Calculations on orthorhombic Al4IrNiLu2 [Amm2] (under biaxial strain of -1.5% in the (010) plane) with PBEsol+DMFT yield a Sommerfeld coefficient of 11.568 mJ/(mol K²).
Calculations on orthorhombic HfCuCsSe3 [Cmcm] with r²SCAN, harmonic, at constant volume yield a lattice specific heat at 298 K in the harmonic approximation (r2SCAN) of 144.6 J/(mol K).
Calculations on Yb2PdGe6 [Cmce] with r2SCAN yield an E_hull of 3 meV per atom, a cohesive energy of 4.02 eV per atom, a DOS at the Fermi level of 0.61 per eV per atom, a bare Sommerfeld coefficient of 12.96 mJ/(mol K²), a density of 8.20 g/cm3 and a ΔE_f with SOC of -0.534 eV per atom.
Calculations on monoclinic C2H7NS [Cc] with r²SCAN+rVV10 yield a phonon entropy S_ph(100 K) of 43 J/(mol K), a phonon entropy S_ph(200 K) of 84 J/(mol K), a phonon entropy S_ph(298 K) of 114 J/(mol K), a phonon entropy S_ph(600 K) of 198 J/(mol K) and a phonon entropy S_ph(1000 K) of 288 J/(mol K).
With r2SCAN, we obtain for orthorhombic Au5Pd6Sb [Immm] an E_hull of 0.0 meV per atom, a cohesive energy of 3.90 eV per atom, a DOS at the Fermi level of 0.27 per eV per atom, a bare Sommerfeld coefficient of 7.7 mJ/(mol K²), a density of 14.64 g/cm3 and a ΔE_f with SOC of -0.216 eV per atom.
Calculations on m-hafnium dioxide (HfO2) (at p = 4 GPa) with r2SCAN yield a lowest Γ-point phonon frequency excluding acoustic modes (imaginary reported as negative) of 135.2 1/cm, an isotropically averaged linear thermal expansion coefficient (TEC) at 300 K of 5.155 ppm/°C, a Grüneisen constant γ at 300 K of 1.016, a constant-pressure heat capacity at 300 K of 55.62 J/(mol K) and an entropy (298.15 K) of 52.86 J/(mol K). As measured, HfO2 (P21/c) at ambient pressure has a heat capacity of 60.3 J/(mol K) (298.15 K, evaluated compilation). As measured, HfO2 (monoclinic, P21/c) at ambient pressure has a linear thermal expansion coefficient of 6.3 10⁻⁶/K (ceramic, mean value up to 1200 °C) and a standard entropy of 59 J/(mol K).
Calculations on monoclinic Pd6Fe3Cr [P21/m] with r2SCAN yield an E_hull of 54 meV per atom, a cohesive energy of 4.31 eV per atom, a DOS at the Fermi level of 0.66 per eV per atom, a bare Sommerfeld coefficient of 15.5 mJ/(mol K²) and a density of 9.98 g/cm3.
With r²SCAN+rVV10, we obtain for a-Ge0.39As0.22Te0.39 (remark: a learned potential made the glass) a S_vib(300 K) of 5.16 k_B per atom and a zero-point energy (ZPE) of 23.7 meV per atom.